Values from experiment

[experimental] CaMg(SiO3)2 (C2/c, relative to tetramethylsilane, by magic-angle-spinning NMR, on a synthetic sample, for Si): NMR chemical shift = -85 ppm